Simulation summary

vdW-DF3-opt2 run on Br (Fmmm), at 2 GPa finished: lowest optical phonon at the zone centre (negative if imaginary) = 39.46 cm⁻¹
r2SCAN meta-GGA run on Mg6Sr2Ge3 (P-62m) finished: reflectance (450 nm) = 49 %, reflectance (550 nm) = 48 %, reflectance (633 nm) = 46 %, reflectance (650 nm) = 45 %
AM05 run on RhNa3O4 (I4/mmm) finished: density of states within about 0.2 eV of the Fermi level = 0.597 states/eV per atom, spin polarisation near the Fermi level = 90.45 %, largest spin moment on one atom = 0.935 μB
r2SCAN meta-GGA run on TcPdF6 (R-3) finished: electrons per atom (filled shells, Pd 4d) = 8.3, band centre from the valence band top (filled shells, Pd 4d) = -1.87 eV, electrons per atom (filled shells, Tc 4d) = 4.5, band centre from the valence band top (filled shells, Tc 4d) = -3.40 eV, electrons per atom (filled shells, F 2p) = 5.6, band centre from the valence band top (filled shells, F 2p) = -4.46 eV
DFT (PBEsol) run on Nb2TaHfN4 (P4mm) finished: lowest optical phonon at the zone centre (negative if imaginary) = 68.22 cm⁻¹
r2SCAN+rVV10 with HSE06 band edges run on tetragonal PbClF(001)/cubic GaAs(100) finished: valence offset (film less substrate) = -3.52 eV, conduction offset (film less substrate) = -0.539 eV
rVV10 run on WTe2 (P-6m2), free-standing 2D crystal, 3 monolayers finished: computed band gap = 0.96 eV [observed: WTe2 (1T' monolayer, Pmn21): band gap = 0.06 eV (monolayer, film, doped, ARPES)]
r2SCAN meta-GGA run on ZrHf2Sc9 (Immm), uniaxial [010] strain of -0.75% finished: lowest optical phonon at the zone centre (negative if imaginary) = 71.68 cm⁻¹
SevenNet-l3i5+D3(BJ) (machine-learned potential) run on YBa2O3F (P4/nmm) finished: shear modulus (Hill average) = 33.41 GPa, Young's modulus (Hill average) = 87.43 GPa, elastic constant C11 = 125.4 GPa, elastic constant C12 = 53.54 GPa, elastic constant C13 = 50.47 GPa, elastic constant C33 = 125.4 GPa
r2SCAN meta-GGA run on RuFeTi2 (P4/mmm) finished: net moment = 0.04 μB per atom
r2SCAN+rVV10 run on K2CdSnO4 (P2/c), (10-1) surface finished: surface semilocal ionisation energy = 4.27 eV, surface semilocal electron affinity = 1.93 eV
DFT (PBEsol) run on NiCoRhTi (Pmmm) finished: density of states within about 0.4 eV of the Fermi level = 0.995 states/eV per atom, spin polarisation near the Fermi level = -22.78 %, highest zone-centre vibration of the computed cell = 288.5 cm⁻¹, largest spin moment on one atom = 0.973 μB, energy of mixing from TiRhCo2 and TiRhNi2 in the P4/mmm structure = 5.249 meV/atom
r2SCAN with HSE06 band edges run on Cu2GaBS4 (I-4), Mg on Cu's site, site 2c at 0 0.5 0.25, in the growth that favours it most finished: formation energy with Fermi level in mid gap = 1.56 eV
r2SCAN+rVV10 run on CeKBr5 (C2/c) finished: electron mass (along c) = 41 m_e
r2SCAN+rVV10 run on orthorhombic AgCuS(010) on cubic ZnSe(100) finished: work of separation = 1.16 J/m², shortest distance across = 2.22 Å, interface dipole = 0.172 eV
r2SCAN meta-GGA run on RuY2B10 (Pbam) finished: absorption of a small sphere in water (400 to 700 nm) = 11 μm²/μm³, absorption of a small sphere in water (700 to 1350 nm) = 4.8 μm²/μm³